Computed values

r2SCAN gives the β-Ga2O3 (100)–SrSi interface an interface energy E_int of -3.31 J/m².
HSE06 predicts that a manganese substitutional on silicon (MnSi) in Hf18.18N18.18O45.45Si18.18 glass (site-averaged) (remark: this method missed its lab check in oxides; a learned potential made the glass) has a vertical charge transition level above the VBM, charge +1 to 0 of 2.30 eV, a vertical charge transition level above the VBM, charge 0 to -1 of 2.44 eV, a vertical transition level (0 → -1), depth below the conduction band minimum of 1.97 eV, a vertical charge transition level above the VBM, charge -1 to -2 of 3.67 eV and a vertical transition level (-1 → -2), depth below the conduction band minimum of 0.71 eV.
r2SCAN predicts that the (01-1) facet of IrP3O9 [P-1] (outermost layer O, subsurface P) has an outward relaxation of surface O atoms relative to the slab center of -0.04 angstrom.
r2SCAN predicts that TiSi2-type RuAl2 (-2% isotropic strain within the (001) plane) has a cell parameter a of 4.612 angstrom, a cell length b of 7.820 angstrom, a cell parameter along the c axis of 8.870 angstrom, a density of 6.438 g/cm3, an average nearest-neighbor distance ⟨d_NN⟩ of 2.577 angstrom and a minimum first-shell coordination distance d_min of Ru of 2.577 angstrom. As measured, RuAl2 (orthorhombic TiSi2 type, Fddd) has a = 8.011, b = 4.716, c = 8.788 Å (ceramic, powder XRD, on the paper's own axes). As measured, unstrained RuAl2 (Fddd) has a density of 6.206 g/cm³ (X-ray).
r²SCAN shifted to the HSE06 gap gives KGaAs2O7 [P-1] a photon energy at which the direct absorption coefficient reaches 1 μm⁻¹ of 5.55 eV, a calculated onset–gap separation (E_onset − E_gap) of 0.49 eV, a photon energy at which the direct absorption coefficient reaches 10 μm⁻¹ of 6.31 eV, a coefficient of direct absorption for 589 nm light of 0.00 per μm and a η_max of an ideal 0.5 μm thick solar cell (direct transitions only) of 0.0 %.
r²SCAN+rVV10 gives CsNbOCl4 [C2] a m_h* (8° from a) of 1.8 m_0, a hole effective mass along [010] of 4.9 m_0 and a m* of holes at 8° from the normal to (001) of 5.2 m_0.
r2SCAN predicts that HgS2O7 [P21/c] has an elastic tensor component C46 of 5.2 GPa.
PET-MAD-S 1.6 (machine-learned potential) gives CaCuAs [P4/nmm] (remark: without LO-TO splitting) a highest-frequency Γ mode without LO–TO splitting of 213 1/cm.
r²SCAN+rVV10 gives Tl3PuBr8 [C222] a ΔE_f of -1.09 eV per atom.
r²SCAN+rVV10 predicts that AcS2 [P21/c] has a calculated minimum direct band gap with spin-orbit coupling of 1.75 eV.
r²SCAN+rVV10 gives the (001) facet of Al2SiTe [I-42d] (outermost layer a half layer of Al, subsurface SiTe, from the bulk band edges) an E_vac − E_VBM of 5.19 eV.
r²SCAN+rVV10 gives the (010) facet of Ca5Ge3O11 [P-1] a specific surface energy of 0.98 J/m².
r2SCAN predicts that NdNi4Cd [F-43m] has a Nd 5d projected DOS at the Fermi level (states/eV per Nd atom) of 0.18, a Ni 3d projected DOS at the Fermi level (states/eV per Ni atom) of 0.53 and a Cd 4d projected DOS at the Fermi level (states/eV per Cd atom) of 0.003.
r2SCAN predicts that zircon-type LuVO4 (+2.4% isotropic strain within the (001) plane) has a lowest ω_opt(Γ) (< 0 if imaginary) of 102.4 1/cm.
r²SCAN+rVV10 predicts that Rb2SnTe5 [I4/mcm] has a B/G of 1.68, a speed of sound (longitudinal) of 2.61 km s⁻¹, a shear wave velocity of 1.50 km s⁻¹, an average elastic wave velocity v_m of 1.67 km s⁻¹, a Debye temperature of 150 K and a minimum phonon thermal conductivity of 0.28 W/mK.
SOGGA11 gives CsRbOsO2F4 [Cm] (-1.5% isotropic strain within the (001) plane) a ΔE vs. the undeformed cell of 1.961 meV per atom and a mean biaxial stress (tension positive) of -0.551 GPa.